Computed values

[hybrid DFT (HSE06)] Cu6PbWSe8 (F-43m): computed smallest direct gap = 0.154 eV
[SCAN0] BaMgO2 (P4/nmm): computed smallest direct gap = 5.351 eV
[hybrid DFT (HSE06)] Fe2TeSeS2 (Pm), under 12 GPa pressure (remark: doubtful): computed smallest direct gap = 0.703 eV
[HISS] cesium borohydride, (001)-oriented slab, about 14 Å thick, orientation given in the ordered crystal's axes, with fluorine in place of the outermost hydrogen: computed smallest direct gap = 6.973 eV
[hybrid DFT (HSE06)] Ge4STe3 (R-3m): computed smallest direct gap = 0.463 eV
[HSE06+D3] hydrogen bromide phase III, under 1 GPa pressure: computed smallest direct gap = 5.995 eV
[DD-r2SCANH] Tl2NaIrF6 (Fm-3m): computed smallest direct gap = 5.559 eV
[PBEsol+D3(BJ)] Te2As2Se (R-3m), 2D sheet, 3 monolayers: computed smallest direct gap = 0.697 eV
[PBE0] Hf3S5Te (P31m): computed smallest direct gap = 2.660 eV
[SCAN] LiCaH3 (Pm-3m): computed smallest direct gap = 2.904 eV
[TASK] rutile SnO2 (P42/mnm), -1.5% biaxial strain in the (100) plane: computed smallest direct gap = 2.949 eV [expt.: unstrained SnO2 (P42/mnm): band gap 3.5 eV (approximate)]
[HSE12] SrCaTi4O10 (P1), -1% biaxial strain in the (100) plane: computed smallest direct gap = 5.235 eV
[vdW-DF2] Ga2SiGeO6 (P31m): computed smallest direct gap = 3.110 eV
[DD-r2SCANH] orthorhombic cesium lead bromide, -2% uniaxial strain parallel to [001]: computed smallest direct gap = 4.750 eV
[hybrid DFT (HSE06)] ZrGeO4 (Cmmm), +1.6% biaxial strain in the (010) plane, other dimensions held: computed smallest direct gap = 2.904 eV, energy relative to the unstrained cell = 11.58 meV/atom, mean in-plane stress, positive in tension = 10.39 GPa
[hybrid DFT (HSE06)] NaMg2AlS4 (I-42m), -2.4% biaxial strain in the (100) plane: computed smallest direct gap = 4.578 eV
[MVS] Sn4SeTe3 (P4/mmm), on the lattice of Pb4SeTe3 (remark: doubtful: the gap is so narrow that the bands may be crossed or inverted): computed smallest direct gap = 0.048 eV
[SCAN] perovskite potassium tantalate, (110) biaxial strain, ε_∥ = +1%, ε_⊥ = 0: computed smallest direct gap = 3.160 eV [expt.: unstrained KTaO3 (Pm-3m): smallest direct gap 4.35 eV (single crystal, spectroscopic ellipsometry)]
[DFT (PBEsol)] CdS (P42/mnm), -2.4% uniaxial strain along [110]: computed smallest direct gap = 1.148 eV [expt.: unstrained CdS (P63mc): band gap 2.4 eV (295 K)]
[DFT (r2SCAN)] TlInCl2F4 (C2/m): computed smallest direct gap = 1.696 eV
[DFT (PBEsol)] rubidium dibromoiodide (R-3m): computed smallest direct gap = 2.209 eV
[hybrid DFT (HSE06)] SrCa2SSe2 (Immm), (001) biaxial strain, ε_∥ = -3.6%, ε_⊥ = 0: computed smallest direct gap = 3.431 eV, energy relative to the unstrained cell = 29.09 meV/atom, mean in-plane stress, positive in tension = -5.281 GPa
[hybrid DFT (HSE06)] orthorhombic lanthanum tantalate: computed smallest direct gap = 4.983 eV
[r2SCAN+rVV10] NiN4H6O4 (C2/m), under 4 GPa pressure: computed smallest direct gap = 1.677 eV